Computed values

Pb2O3 [P21/c] by r2SCAN => mean atomic volume 16 Å³/atom; vs measured: volume 15.28 Å³/atom (diffraction)
B2C8HgN8 [P-3m1], under biaxial strain of -3% in the (0001) plane by rVV10 => strain energy E_s 3.552 meV per atom, direction-averaged in-plane stress σ_ip (positive for tension) -1.117 GPa
CIn2O [I-42d] by HSE06 => lowest zone-center optical phonon frequency (negative if imaginary) 103.8 cm^-1
1T-chromium ditelluride by r2SCAN+D3 (remark: D3 may have made this false) => mean atomic volume 26 Å³/atom
ordered WSe0.5S1.5 [P-6m2] by r2SCAN+rVV10 => Se-site V_zz -6.78 ×10²¹ V/m², electric field gradient asymmetry η at the selenium nucleus 0.00
Hf5In3 [P63/mcm], point defect W_Hf (8-fold site), substituted fraction x = 1/20 by MS0 => density of states within about 0.4 eV of the Fermi energy 0.773 states/eV per atom
tetragonal TlInTe2 [I4/mcm] by revPBE => calculated VBM–CBM gap 0.8 eV; vs measured: band gap 0.86 eV (indirect)
barium hexaselenohypodiphosphate [P21/c], evaluated at temperature T = 300 K by r2SCAN+rVV10 => 50% thermal conductivity accumulation frequency 23 cm^-1, 90% thermal conductivity accumulation frequency 67 cm^-1